{"formula": "trigonal InHgTeI", "sg": "P3m1", "xc": "r²SCAN+rVV10", "mean Bader basin volume (Hg) [Å³]": 32.7, "mean Bader basin volume (In) [Å³]": 25.3, "mean Bader basin volume (Te) [Å³]": 43.7, "mean Bader basin volume (I) [Å³]": 44.0}
{"formula": "Na2ZnV2O7", "sg": "P-421m", "case": "electrons", "xc": "HSE06 + spin-orbit coupling", "remark": "The electrons are so heavy that they may hop rather than move in bands, which the calculation assumes", "Seebeck coefficient at 900 K (doping 1e+18 per cm³) [μV/K]": -842, "Seebeck coefficient at 900 K (doping 1e+19 per cm³) [μV/K]": -644, "Seebeck coefficient at 900 K (doping 1e+20 per cm³) [μV/K]": -445, "Seebeck coefficient at 900 K (doping 1e+21 per cm³) [μV/K]": -243}
{"formula": "Cd2PI", "sg": "Pna21", "case": "Na on Cd's site", "xc": "r²SCAN, against HSE06's band edges", "defect's donor level, below the conduction-band bottom [eV]": 1.21, "defect's acceptor level, above the valence-band top [eV]": 0.92, "defect's deepest level, from the nearer band edge [eV]": 0.92}
{"formula": "(10-12) trigonal Ba3OS2 surface", "sg": "P-3m1", "case": "Ba-terminated, with S beneath, from the bulk band edges", "xc": "r²SCAN+rVV10", "surface electron affinity [eV]": 1.9}
{"formula": "CH6ClNO", "sg": "Pbcm", "xc": "r²SCAN", "r2SCAN gap without the coupling [eV]": 6.05}
{"formula": "GeSi2H", "sg": "P-1", "xc": "r²SCAN", "magnetic moment [μB/atom]": 0.0}
{"formula": "triclinic manganese titanium oxide MnTiO3", "sg": "P-1", "xc": "HSE06", "sizes of the largest moments within atomic spheres (Mn) [μB]": 4.12, "experiment": "MnTiO3 (R-3): ordered moment = 4.529 μB (for Mn, 5 K, neutron powder diffraction)"}
{"formula": "orthorhombic yttrium manganese gallium oxide YMnGaO5", "sg": "Pbam", "xc": "r²SCAN+U", "formation energy [eV/atom]": -2.7}